DFT-r2SCAN gives KLaNiN2 (R-3m) a maximum atomic magnetic moment μ_max of 1.11 Bohr magnetons, a magnetization of 0.00 T and an energy gain of the FM state over the most stable alternative spin configuration of -10 meV per magnetic atom.

DFT-r2SCAN predicts that NbO(AsO4) (P4/n) (at 300 K) has a lattice thermal conductivity (kL) of 9.1 W/(m·K), an isotopically pure κph of 9.2 W/(m·K), a lattice thermal conductivity of a polycrystal with 100 nm grains of 6.0 W/(m·K), a thermal diffusivity due to phonons of 3.9 mm²/s, a CV/V of 2.36 MJ/(m³ K) and a heat-capacity-weighted mean anharmonic linewidth relative to frequency (%) of 1.3.

r²SCAN+rVV10 gives KNaPdTe2 (Cmc2_1) an effective mass of electrons of 0.58 m₀.

r²SCAN+U gives titanium sesquioxide (Ti2O3) (C2/m) an energy above the convex hull of 9 meV per atom and a calculated density of 4.30 g/cm³. Experimentally, Ti2O3 (corundum, R-3c) has a density of 4.574 g/cm³ (298 K, X-ray diffraction).

DFT-r2SCAN predicts that the crystalline HfZr/a-Al2O3 interface, with 2 O/nm² at the interface (remark: a learned potential made the glass) has an electrode work function (WF) after interface cleavage of 3.899 eV and an ideal work of separation with unrelaxed surfaces of 3.486 J m⁻².

DFT-r2SCAN gives AgAu6Al2 (Amm2) an unscreened free-carrier plasma energy ħω_p of 5.60 eV, a minimum unscreened plasma energy over polarizations of 5.35 eV, a Q_LSP (−ε′/ε″) at 633 nm of 0.99, a solar absorptivity of the opaque material of 27 %, a light transmittance τv of a 10 nm layer of 25 % and a bandwidth of hyperbolic dispersion of 0.00 eV.

DFT-PBEsol gives PbMgSnSe3 (Imm2) (remark: doubtful: the gap is so narrow that the bands may be inverted) an effective mass of electrons of 0.18 m₀.

DFT-r2SCAN gives BaMnGe (P4/nmm) a maximum integrated spin magnetization within an atomic sphere of 4.08 Bohr magnetons. In experiments on it, the ordered moment is 3.7 μB (powder, for Mn, neutron diffraction).

DFT-r2SCAN predicts that a (1 1 1) slab of Heusler Fe2VSi (terminated by a half-occupied layer of V, with Fe beneath) has an average surface stress (fxx + fyy)/2 (positive in tension) of 1.1 N/m.

r²SCAN and HSE06 predicts that EuBi2O4Cl (P4/mmm) has an ε(0) of 24.3.

r²SCAN + SOC gives La2CuSbS5 (Cmc2_1) a magnitude of the valence-band spin splitting of 23 meV and a conduction-band spin splitting of 43 meV.

r²SCAN + SOC predicts that holes in Bi2Cu2O2TeS (P4mm) (remark: The undoped crystal's own electrons and holes change the coefficient by 10 μV/K or more up to 10²⁰ per cm³ at 300 K, up to 10²⁰ at 600 K and up to 10²¹ at 900 K, and the second set's often at heavier doping and lower temperature too. Those values hang on the gap, and on giving electrons and holes the same relaxation time. r2SCAN usually makes a gap too narrow. HSE06 gives these bands a gap of 0.27 eV) has a maximum PF/τ at room temperature of 35 ×10¹⁰ W/(m K² s), a maximum PF/τ at 600 K of 53 ×10¹⁰ W/(m K² s) and a maximum PF/τ at 900 K of 54 ×10¹⁰ W/(m K² s).

r²SCAN + SOC gives electrons in AgMg2GaS4 (I-42m) a thermoelectric power at 900 K and a carrier density of 1e+18 cm⁻³ of -460 uV/K, a thermoelectric power at 900 K and a carrier density of 1e+19 cm⁻³ of -266 uV/K and a thermoelectric power at 900 K and a carrier density of 1e+20 cm⁻³ of -105 uV/K.

DFT-PBEsol predicts that TaNi2Pb (Fm-3m) (remark: without LO-TO splitting) has a highest-frequency Γ mode without LO–TO splitting of 158 cm-1.

DFT-r2SCAN gives Ba2ScPd4Sb3 (P-4m2) a N(EF) with SOC of 0.49 per eV per atom.

r²SCAN + SOC predicts that ScTi2Fe9 (R-3m) has a spin magnetisation of 1.26 T.

DFT-HSE06 predicts that PdVSe5 (Cmcm) has a theoretical band gap of 0.00 eV.

r²SCAN+rVV10 gives Hg2P2Se6 (C2/c) a Hg 5d orbital occupancy per atom of 10, an occupied Hg 5d band centre relative to the VBM of -6.47 eV, a P 3p orbital occupancy per atom of 3.0, a Se 4p orbital occupancy per atom of 4.5 and an occupied Se 4p band centre relative to the VBM of -2.40 eV.

DFT-r2SCAN gives TlAgMg2S4 (I-42m) a NN Mg–S separation of 2.45 Å, a NN Tl–S separation of 2.55 Å and a NN Ag–S separation of 2.56 Å.

HSE06 + SOC predicts that free carriers (electrons) in CdZnO2 (P-4m2) has a thermoelectric power at room temperature and a carrier density of 1e+18 cm⁻³ of -285 uV/K, a thermoelectric power at room temperature and a carrier density of 1e+19 cm⁻³ of -116 uV/K and a thermoelectric power at room temperature and a carrier density of 1e+20 cm⁻³ of -31 uV/K.

DFT-HSE06 predicts that Ra3CoO5 (I4/mcm) has a theoretical minimum vertical gap between the valence and conduction bands of 1.98 eV and a theoretical band-gap energy (incl. SOC) of 1.88 eV.

r²SCAN+rVV10 gives a substitutional Cd impurity at the Mn site (Cd_Mn) in Nb3MnS6 (P6_322) (1 in 4) a D(E) averaged from about 0.4 eV below to about 0.4 eV above EF of 0.351 states/eV per atom, a spin polarization near the Fermi level of 38.62 %, a total magnetic moment per cell of 12.52 Bohr magnetons and a maximum site-projected spin moment of 4.242 Bohr magnetons.

r²SCAN+U predicts that YBiFe2O6 (R3) has an E_f of -2.17 eV per atom.

M06-HF gives scandium arsenate (ScAsO4) (P2_1/c) a median photon energy of the optical transitions of 19.27 eV.

r²SCAN with HSE06 band edges predicts that La on the Zr site (La_Zr) in La4Zr3O12 (P1) (site 1a at 0.84 0.7 0.46) (remark: further charges may be stable) has a no. of unpaired electrons for defect charge +1 of 0.00, a no. of unpaired electrons for defect charge 0 of 1 and a no. of unpaired electrons for defect charge -1 of 0.00.

PET-OMat-S (machine-learned potential) gives HfNbTi2C4 (P2/m) an E_f of -0.82 eV per atom.

r²SCAN+rVV10 predicts that In7Se10 (R32) has a mean atomic volume of 29.5 A^3/atom.

DFT-r2SCAN gives Ru2CrGe (P4/mmm) an interband imaginary permittivity ε″ at 3 eV of 21 and an interband imaginary permittivity ε″ at 5 eV of 12.

r²SCAN with HSE06 band edges predicts that a substitutional N impurity at the S site (N_S) in Ag2MgSiS4 (I-4) (in the growth that favours it most) (remark: further charges may be stable) has a defect formation energy with EF halfway between the VBM and CBM of 2.33 eV.

DFT-r2SCAN gives YNiRh4Ga2 (P4/mmm) an Y 4d orbital occupancy per atom of 2.2, an Y 4d-band center vs. EF (occupied states) of -3.14 eV, a Ni 3d orbital occupancy per atom of 8.6, a Ni 3d-band center vs. EF (occupied states) of -2.16 eV, a Rh 4d orbital occupancy per atom of 8.4 and a Rh 4d-band center vs. EF (occupied states) of -2.55 eV.

r²SCAN shifted to the HSE06 gap predicts that RbCuZnS2 (Cmme) has a static index of refraction (electronic only) of 2.13, a high-frequency relative permittivity of 4.54, a refractive index at 589 nm of 2.22, a zero-frequency electronic birefringence Δn(0) of 0.105, a birefringence at a wavelength of 589 nm of 0.140 and an Abbe's number of 18.

DFT-r2SCAN gives a (1 0 -1) slab of Pt2Zn (P2/m) a work function φ of 5.23 eV.